crystal	symmetry	system	theory	remark	result	lab value
hexagonal zinc(II) sulfide	-	substitutional Ir on the Zn site (Ir_Zn), on 1 of 18 sublattice sites	HISS	-	computed widest gap near the Fermi level 2.598 eV; computed gap between filled and empty levels 2.598 eV; net spin moment of the cell 3 μB; largest spin moment on one atom 1.796 μB	undoped ZnS (2H, P63mc): band gap = 3.91 eV (2 K, gap at Gamma)
ReGaSi	P4/nmm	-	HSE12	-	computed widest gap near the Fermi level 0.907 eV; computed gap between filled and empty levels 0.907 eV	-
Ga3Al2N2As3	Cm	neutral As interstitial, 40-atom cell	HSE	-	computed widest gap near the Fermi level 0.401 eV; computed gap between filled and empty levels 0.401 eV; net spin moment of the cell 1 μB; largest spin moment on one atom 0.132 μB	-
wurtzite-derived Mg2PN3	-	substitutional Mn on the Mg site (Mn_Mg), on 1 of 16 sublattice sites	DFT-LDA	-	computed widest gap near the Fermi level 1.906 eV; computed gap between filled and empty levels 1.906 eV	undoped Mg2PN3 (Cmc21): band gap = 5.3 eV (powder, N K-edge X-ray emission and absorption spectroscopy)
Cs4AsI	R-3m	neutral Cs vacancy (next to 1 As), 24-atom cell	r²SCAN	-	computed widest gap near the Fermi level 0.404 eV; computed gap between filled and empty levels 0.000 eV	-
Cd2HgZnS4 (cadmium mercury zinc sulfide)	P1	neutral S vacancy (V_S) (next to 1 Cd, 2 Hg and 1 Zn), supercell size: 32 atoms	N12	-	computed widest gap near the Fermi level 1.594 eV; computed gap between filled and empty levels 1.594 eV	-
BaCaMnTe3	Cmcm	neutral Mn-on-Te antisite (6-fold site), 36-atom cell	DFT-LDA	not the ground state	computed widest gap near the Fermi level 0.539 eV; computed gap between filled and empty levels 0.000 eV	-
Bi2InSb3Te9	P3m1	substitutional Zr on the Bi site (Zr_Bi) (site 1 of 2), on 1 of 6 sublattice sites	HSE06+D3(BJ)	-	computed widest gap near the Fermi level 0.391 eV; computed gap between filled and empty levels 0.000 eV	-
Na2PbCdCl6 (sodium lead cadmium chloride)	R3	-	r²SCANh	-	computed widest gap near the Fermi level 4.622 eV; computed gap between filled and empty levels 4.622 eV	-
Hf2Zr2S5Se3	P3m1	substitutional As on the S site (As_S) (site 5 of 5), on 1 of 15 sublattice sites	vdW-DF-cx	-	computed widest gap near the Fermi level 0.227 eV; computed gap between filled and empty levels 0.000 eV	-
GaAl3PAs3	Pmm2	-	SCAN+rVV10	-	computed widest gap near the Fermi level 1.615 eV; computed gap between filled and empty levels 1.615 eV	-
beta′-molybdic oxide	-	-	RS-DDH	-	computed widest gap near the Fermi level 3.083 eV; computed gap between filled and empty levels 3.083 eV	MoO3 (orthorhombic layered, Pnma): band gap = 3.0 eV
MgZn3Te4 (magnesium zinc telluride)	Amm2	substitutional Ag on the Zn site (Ag_Zn) (site 2 of 2), on 1 of 12 sublattice sites	HSE	-	computed widest gap near the Fermi level 2.011 eV; computed gap between filled and empty levels 0.000 eV	undoped MgZn3Te4 (alloy, F-43m): band gap = 2.4 eV (UV-vis-NIR transmittance)
RaCoO6At	P312	neutral O vacancy (V_O), supercell size: 27 atoms	Hartree-Fock	doubtful	computed widest gap near the Fermi level 8.015 eV	-
NiMoF6 (nickel molybdenum fluoride)	R-3	-	HSE	doubtful	computed widest gap near the Fermi level 2.287 eV	-
tavorite LiNiSO4F	-	neutral S-on-Ni antisite defect (S_Ni) (site 1 of 2), supercell size: 32 atoms	RS-DDH	-	computed widest gap near the Fermi level 4.200 eV; computed gap between filled and empty levels 4.200 eV; net spin moment of the cell 0.000 μB; largest spin moment on one atom 1.788 μB	-